monoclinic VP2 [C2/m], -1.6% uniaxial strain along [001] / PET-MAD-S 1.6 (machine-learned potential) (remark: without LO-TO splitting) / highest zone-center phonon frequency: 433 cm⁻¹
cubic TeF6 [Im-3m], at 6 GPa / vdW-DF (remark: without LO-TO splitting) / highest zone-center phonon frequency: 664 cm⁻¹
NaCu2VSe4 [P-42m], on the lattice of AgCu2VSe4 / r²SCAN (remark: without LO-TO splitting) / highest zone-center phonon frequency: 365 cm⁻¹
MgZn5Se6 [P3m1] / r²SCAN (remark: without LO-TO splitting) / highest zone-center phonon frequency: 328 cm⁻¹
hexagonal Ti [P6/mmm], -0.75% uniaxial strain along [0001] / HSE (remark: without LO-TO splitting) / highest zone-center phonon frequency: 253 cm⁻¹
orthorhombic ZnCd3Se2Te2 [Amm2] / PET-OMAD-S (machine-learned potential) (remark: without LO-TO splitting) / highest zone-center phonon frequency: 181 cm⁻¹
MgHg4Se4Te [I-4m2], +3.6% biaxial strain in the (001) plane, other dimensions held / PET-OMat-S (machine-learned potential) (remark: without LO-TO splitting) / highest zone-center phonon frequency: 237 cm⁻¹
tetragonal Zn2SiO4 [I-42m] / r²SCAN (remark: without LO-TO splitting) / highest zone-center phonon frequency: 912 cm⁻¹
SrAu2SnSe4 [I222] / r2SCAN+rVV10 (remark: without LO-TO splitting) / highest zone-center phonon frequency: 235 cm⁻¹
C8H18N2Te4 [C2/m], at 1 GPa / r2SCAN+D3(BJ) (remark: without LO-TO splitting) / highest zone-center phonon frequency: 3127 cm⁻¹
tetragonal AlPd2LaMg [I-4m2] / MACE-MPA-0 (machine-learned potential) (remark: without LO-TO splitting) / highest zone-center phonon frequency: 273 cm⁻¹
rhombohedral Zn3CdSe2Te2 [R3m], +0.75% uniaxial strain along [11-20] / PET-OMat-S (machine-learned potential) (remark: without LO-TO splitting) / highest zone-center phonon frequency: 211 cm⁻¹
LaBrClI [Pm], +3.38% shear strain between [100] and [010] / GGA-PBEsol (remark: without LO-TO splitting) / highest zone-center phonon frequency: 213 cm⁻¹
monoclinic GaIn7As4P4 [Pm] / PET-OMat-S (machine-learned potential) (remark: without LO-TO splitting) / highest zone-center phonon frequency: 314 cm⁻¹
Ru2Ga2Ge [P-3m1] / MACE-MPA-0 (machine-learned potential) (remark: without LO-TO splitting) / highest zone-center phonon frequency: 232 cm⁻¹
W2Mn4GeSi [P4/mmm] / r²SCAN (remark: without LO-TO splitting) / highest zone-center phonon frequency: 349 cm⁻¹
Co2Ga2Sn [P-3m1] / PET-OMat-S (machine-learned potential) (remark: without LO-TO splitting) / highest zone-center phonon frequency: 262 cm⁻¹
hexagonal ordered In0.25Al0.75Te [P63mc] / r2SCAN+rVV10 (remark: without LO-TO splitting) / highest zone-center phonon frequency: 434 cm⁻¹
K2SbF5 [Cmcm] / r²SCAN (remark: has imaginary modes; without LO-TO splitting) / highest zone-center phonon frequency: 552 cm⁻¹
tetragonal Ga2MgSiSb4 [I-42m] / PET-OMat-S+D3(BJ) (machine-learned potential) (remark: without LO-TO splitting) / highest zone-center phonon frequency: 336 cm⁻¹
tetragonal SnIn2MgAs4 [I-42m], +1% biaxial strain in the (001) plane / r²SCAN (remark: without LO-TO splitting) / highest zone-center phonon frequency: 283 cm⁻¹
cubic TaKO3, -1% uniaxial strain along [111] / r²SCAN (remark: without LO-TO splitting) / highest zone-center phonon frequency: 540 cm⁻¹ [expt.: unstrained TaKO3 (Pm-3m): highest zone-centre phonon 546 cm⁻¹ (single crystal, 300 K, hyper-Raman scattering)]
trigonal Mo2Nb3TaC3 [P3m1] / PET-MAD-S 1.6 (machine-learned potential) (remark: without LO-TO splitting) / highest zone-center phonon frequency: 598 cm⁻¹
tetragonal In2CuAsSe2 [I-4m2], +1.5% biaxial strain in the (001) plane / GGA-PBEsol (remark: without LO-TO splitting) / highest zone-center phonon frequency: 216 cm⁻¹